Calculated properties

* SnSe2 in R-3m: vdW-DF3-opt1 volume 26 Å³ per atom [expt.: SnSe2 (P-3m1): volume 25.74 Å³/atom (diffraction)]
* NiVO4 in P2/c, monoclinic, at 1.5 GPa: r2SCAN meta-GGA volume 9 Å³ per atom
* CdSb2O6 in P-31m: DFT (PBEsol) volume 13 Å³ per atom
* Hf3IrSi3 in C2/m, monoclinic: r2SCAN meta-GGA volume 17 Å³ per atom
* ZnGeO3 in Amm2: HSE06 hybrid DFT volume 14 Å³ per atom
* GaTi3N2 in P6_3/mmc, hexagonal: OFR2 volume 12 Å³ per atom
* Ra2BaSrRu2O9 in P6_3/mmc, hexagonal: r2SCAN meta-GGA volume 16 Å³ per atom
* EuCuOSe in P4/nmm: r2SCAN meta-GGA volume 18 Å³ per atom
* ZrRu2N in P4/nmm, tetragonal: vdW-DF2 volume 14 Å³ per atom
* Rb2H2Te in C2/c: r2SCAN+rVV10 volume 30 Å³ per atom
* MgHfO3 in C2/m: r2SCAN meta-GGA volume 13 Å³ per atom
* MoSiO2 in P3m1, trigonal, at 2 GPa: rev-vdW-DF2 volume 11 Å³ per atom
* TmCu4Cd in F-43m, cubic: r2SCAN meta-GGA volume 15 Å³ per atom
* Li2Ga2SeSTe2 in P1, triclinic: r2SCAN meta-GGA volume 26 Å³ per atom
* half-Heusler MgAuSn in F-43m, cubic: DFT (PBEsol) volume 22 Å³ per atom [expt.: volume 21.95 Å³/atom (diffraction)]
* Ag2CuAlTe4 in I-4: PET-MAD-S 1.6 (machine-learned potential) volume 29 Å³ per atom
* Mo (molybdenum): DFT (PBEsol) volume 15 Å³ per atom [expt.: volume 15.57 Å³/atom (diffraction)]
* Tl3ThF7 in Cm, monoclinic: r2SCAN meta-GGA volume 21 Å³ per atom [expt.: Tl3ThF7 (P21/m): volume 17.95 Å³/atom (293 K, diffraction)]
* Cs2NaMoBr6 in Fm-3m: r2SCAN+U+rVV10 volume 33 Å³ per atom
* Co4Fe2PtNi3 in P4mm, tetragonal: r2SCAN meta-GGA volume 12 Å³ per atom
* MgRh2NiC in P4/mmm, tetragonal: HSE06 hybrid DFT volume 12 Å³ per atom
* RbTl2InCl6 in R-3, rhombohedral: r2SCAN+rVV10 volume 31 Å³ per atom
* Pd7Bi2Se2 in C2/m, monoclinic: r2SCAN meta-GGA volume 19 Å³ per atom
* AlB2-type chromium diboride: TM volume 8 Å³ per atom [expt.: volume 7.82 Å³/atom (diffraction)]